- YSc2IO8 (Cmmm): r²SCAN mean Bader effective charge Q_B of Y 2.29 e, mean Bader effective charge Q_B of Sc 2.13 e, mean Bader effective charge Q_B of I 3.72 e, mean Bader effective charge Q_B of O -1.28 e
- CuInTiS4 (Imma): HSE06+SOC intrinsic carrier conc. (T = 300 K) 1.6e+14 cm⁻³, intrinsic carrier conc. (T = 600 K) 1.8e+17 cm⁻³, intrinsic carrier conc. (T = 900 K) 3e+18 cm⁻³
- Ba2InO6Pt (Fm-3m, cubic): r²SCAN g(E_F) 0.51 per eV per atom
- As3Ga2In4P3 (P3m1, trigonal): GAM shear modulus (VRH average) 32.53 GPa, Young's modulus E in the Hill approximation 80.41 GPa, elastic constant C11 98.24 GPa, elastic constant C12 30.37 GPa, elastic constant C13 22.55 GPa, elastic constant C33 109.2 GPa
- antimony triazide (P-1, triclinic), Sn_Sb: r²SCAN+rVV10, against HSE06's band edges deepest defect energy level (above the VBM or below the CBM, whichever is closer) 1.13 eV, donor energy level below the bottom of the conduction band 1.13 eV
- cesium hexachloromolybdate(IV) (Fm-3m, cubic): r²SCAN+U+rVV10 zz component of the Cs electric-field-gradient tensor in its principal axis system 1.21 ×10²¹ V/m², cesium electric field gradient (EFG) asymmetry parameter 0.00, magnitude of e²qQ/h at the Cs site 0.101 MHz, highest NQR transition frequency for Cs 0.022 MHz, zz component of the Mo electric-field-gradient tensor in its principal axis system 15.7 ×10²¹ V/m², molybdenum electric field gradient (EFG) asymmetry parameter 0.00
- rubidium metaphosphate (P21/c, monoclinic), electrons: HSE06+SOC absolute Seebeck coefficient S(T = 600 K) at doping level N = 1e+18 cm⁻³ -489 μV/K, absolute Seebeck coefficient S(T = 600 K) at doping level N = 1e+19 cm⁻³ -294 μV/K, absolute Seebeck coefficient S(T = 600 K) at doping level N = 1e+20 cm⁻³ -121 μV/K
- Sr6YAl(BO3)6 (R-3): r²SCAN bulk modulus B_0 93 GPa
- BiOSbZn (P4/nmm, tetragonal): WC calculated band gap 0.00 eV
- Al2O15Ti7 (C2/m, monoclinic): r²SCAN+U energy above the convex hull 13 meV/atom, density 4.14 g/cc
- Ni4Au2CuAgPb8 (C2/m): r²SCAN density of states within about 0.4 eV of the Fermi energy 0.543 states/eV per atom
- Nb5Sb4 (I4/m, tetragonal): r²SCAN zz component of the Sb electric-field-gradient tensor in its principal axis system -15.1 ×10²¹ V/m², antimony electric field gradient (EFG) asymmetry parameter 0.15, magnitude of e²qQ/h at the Sb site 198 MHz, highest NQR transition frequency for Sb 59.1 MHz
- BeV2O6 (P43212): HSE calculated minimum direct band gap 4.30 eV, density 2.43 g/cc, energy above the convex hull of competing phases -30 meV/atom
- CoCu2Sc3 (Cmmm, orthorhombic): r²SCAN magnetic moment 0.00 Bohr magnetons per atom
- potassium magnesium chloride (P4/mbm, tetragonal): r²SCAN static ε_r 10.2
- sillimanite (Al2O5Si): r²SCAN bandgap (r2SCAN, SOC not included) 5.96 eV; vs expt.: band gap 9.1 eV (single crystal, XPS valence edge plus core-level electron energy loss onset)